According to SevenNet-0 (machine-learned potential), Li2CdSi (Fm-3m) (remark: without LO-TO splitting) has a top zone-centre optical mode of 310 cm-1.

According to r²SCAN, CaCrOTe2 (C2/m) (remark: has imaginary modes; without LO-TO splitting) has a top zone-centre optical mode of 513 cm-1.

According to r²SCAN, NbFe2Al (P4/mmm) (remark: without LO-TO splitting) has a top zone-centre optical mode of 400 cm-1.

According to PET-OMat-S (machine-learned potential), Hg2Zn5S5Te2 (R3m) (remark: without LO-TO splitting) has a top zone-centre optical mode of 313 cm-1.

At the GGA-PBEsol level, CrMnCoSi (F-43m) (remark: doubtful; without LO-TO splitting) shows a top zone-centre optical mode of 370 cm-1.

According to GGA-PBEsol, orthorhombic copper germanium selenide (-0.5% biaxial strain in the (001) plane) (remark: without LO-TO splitting) has a top zone-centre optical mode of 265 cm-1.

At the r2SCAN+U level, Rh2O3(II)-type ferric oxide (remark: without LO-TO splitting) shows a top zone-centre optical mode of 663 cm-1. Experiment gives Fe2O3 (corundum-type alpha, R-3c) a highest zone-centre phonon of 610 cm⁻¹ (powder, Raman spectroscopy).

According to PET-OMat-S (machine-learned potential), In2Ga3NAs4 (R3m) (+2% biaxial strain in the (0001) plane) (remark: without LO-TO splitting) has a top zone-centre optical mode of 542 cm-1.